Simulation summary

* Ba2ZnF6 (P-3m1): r2SCAN+D4 mean electronic dielectric constant ε∞ 2.581, static refractive index n(0) averaged over directions 1.607, birefringence Δn (ne − no) -0.002
* Cs2PbIBrCl2 (I4mm): r2SCAN+rVV10 E_hull 8 meV/atom, crystal binding energy relative to isolated atoms 3.20 eV atom⁻¹, mass density 4.28 g/cm³, heat of formation with spin-orbit effects included -1.698 eV atom⁻¹
* In2Al4As5P (P3m1): DFT-PBEsol (remark: doubtful) mean electronic dielectric constant ε∞ 10.53, static refractive index n(0) averaged over directions 3.245
* La2CrSbO7 (Imma), at 600 K: r2SCAN+U a-axis lattice thermal conductivity of a single 100 nm grain 1.8 W/mK, lattice thermal conductivity κL of an individual 100 nm crystallite along the b axis 2.1 W/mK, intragrain lattice thermal conductivity along c for a grain size of 100 nm 1.8 W/mK
* TaMoSi2C4 (P3m1), Ga-on-Mo substitution (Ga_Mo), 1 in 4: DFT (r2SCAN) substitution energy 0.39 eV
* HfTaAs (Pnma): DFT (r2SCAN) mean atoms-in-molecules (AIM) charge on Hf 1.31 e, mean atoms-in-molecules (AIM) charge on Ta 0.33 e, mean atoms-in-molecules (AIM) charge on As -1.64 e
* ordered Zn0.75Cd0.25Sb2 (P1): DFT (r2SCAN) hole conductivity effective mass (directional harmonic mean) 0.398 m_e, largest normal-mode wavenumber at the simulation cell's Brillouin-zone center 201.6 cm-1, mixing enthalpy with respect to Pna21 ZnSb2 and Pna21 CdSb2 5.804 meV/atom
* Cs3Sr2NpO6 (C2/m): hybrid DFT (HSE06) calculated Eg^dir 3.04 eV
* Zn3BeS4 (P-43m): DFT (r2SCAN) bulk modulus B 83 GPa
* Mg12RhIn3 (P4/mmm): DFT (r2SCAN) G 20.7 GPa, E-modulus 54.5 GPa, Poisson's ratio σ 0.32, mass density 3.66 g/cm³, bulk modulus 49.6 GPa, AU 1.0
* CdGa4Sb4Se (R3m): r2SCAN and r2SCAN+rVV10 ωLO,max 254 cm-1
* ThO2 (Fm-3m), at 6 GPa: DFT (r2SCAN) softest optical mode frequency at q = 0 (negative if unstable) 296.1 cm-1, mean phonon thermal conductivity κph at a temperature of 300 K 22.64 W/mK, average κL at 300 K (isotopically pure) 22.66 W/mK [expt.: ThO2 (Fm-3m) at ambient pressure: thermal conductivity 13 W/(m K) (300 K, density 9110 kg/m3)]
* Rb2PaF7 (C2/c): DFT (r2SCAN) E_hull 0.0 meV/atom, crystal binding energy relative to isolated atoms 5.17 eV atom⁻¹, mass density 5.35 g/cm³, heat of formation with spin-orbit effects included -3.777 eV atom⁻¹
* Pd15Sn4Bi (P4/mmm): DFT (r2SCAN) interband ε2 at 0.5 eV 34, interband ε2 at 0.75 eV 40, interband ε2 at 1 eV 46, interband ε2 at 1.25 eV 59, interband ε2 at 1.5 eV 49, interband ε2 at 2 eV 33
* Mg3BN3 (P4/mmm), -0.8% biaxial strain in the (001) plane: mBJ calculated minimum direct energy gap 1.443 eV
* Ba3Bi2Se6 (C2/m), missing Se atom (v_Se), site 4i at 0.19 0 0.25, in the growth that favours it most: r2SCAN+rVV10 with HSE06 band edges (remark: further charges may be stable) formation energy for EF in the middle of the band gap -0.42 eV
* InGaZnO4 (P2/m), Al-on-Zn substitution complexed with a missing In atom (Al_Zn–v_In), an ordered alloy: hybrid DFT (HSE06) (remark: Al_Zn–v_In(+1) can rearrange into a lower defect; the host may rearrange around Al_Zn–v_In(+1); Al_Zn–v_In can rearrange into a lower defect) (1−/1+) CTL above the VBM 1.11 eV, (1−/1+) CTL below the CBM 1.87 eV
* 2H-MoS2 (P63/mmc), S vacancy: DD-RSH-CAM (1−/0) CTL above the VBM 0.81 eV, (1−/0) CTL below the CBM 0.66 eV
* ErSCl (Pmmn), n-type carriers: r2SCAN+SOC maximum S²σ/τ at 300 K for abs(S) ≥ 100 μV/K 17 ×10¹⁰ W/(m K² s)
* Hf3Ru3GeAs2 (P-62m): DFT (r2SCAN) N(EF) 0.45 per eV per atom
* TiFeCoSi (F-43m): DFT (LDA) (remark: doubtful: the smearing may have much effect on the result) net magnetization 0.23 μ_B/atom [expt.: saturation moment per atom 0.3108 μB (magnetometry)]
* NiPd3 (P4/mmm), (100) surface, ending in half a plane of NiPd over 2 Pd: DFT (r2SCAN) mean tensile surface stress (τ11 + τ22)/2 1.5 N/m
* Li6Sr3Pb5 (Immm): DFT (r2SCAN) real part of the dielectric function at 633 nm 5.2, imaginary permittivity ε″ at 633 nm 16
* anti-bixbyite Mg3N2, missing Mg atom (v_Mg): r2SCAN with HSE06 band edges zero-phonon transition energy for electron capture by the q = -1 defect 1.09 eV, structural relaxation energy after a defect of charge -1 captures an electron 0.54 eV, avg. phonon energy (e⁻ capture at q = -1) 65 meV, lower limit on the Huang–Rhys factor for electron capture by a center of charge -1 8.4, classical barrier for nonradiative electron capture in the -1 charge state 0.14 eV, luminescence peak if a centre of charge -1 captures an electron radiatively 0.55 eV
* La2O2(SO4) (C2/c), neutral missing S atom (v_S), S-rich: DFT (r2SCAN) change in total magnetic moment 0.0 μ_B
* TlMnBr2Cl (P4/mmm): r2SCAN+U+rVV10 absolute value of the spin moment μS at the Mn site (SOC included) 4.39 μ_B
* TiTa2S6 (P-31m): r2SCAN+rVV10 volume per atom 19.4 Å³ per atom
* FeSi (P6/mmm): DFT (LDA) net magnetization 0.52 μ_B/atom [expt.: FeSi (phase not stated): saturation moment per atom 0.1 μB (5 K, disordered alloy, per Fe atom, magnetisation measurements)]
* C9H15BN8 (P-1): r2SCAN+rVV10 E_hull 252 meV/atom, crystal binding energy relative to isolated atoms 4.58 eV atom⁻¹, mass density 1.34 g/cm³
* 3R-TaSe2 (R3m): hybrid DFT (HSE06) calculated band-gap energy 0.45 eV [expt.: band gap 0 eV (a metal, no gap)]
* CmPd3 (Pm-3m), +3% uniaxial strain along [110]: rMS-RPBEl net magnetization 0.00 μ_B/atom
* Cr2CoIr (Pmm2): DFT (r2SCAN) absolute value of the spin moment μS at the Co site (SOC included) 1.31 μ_B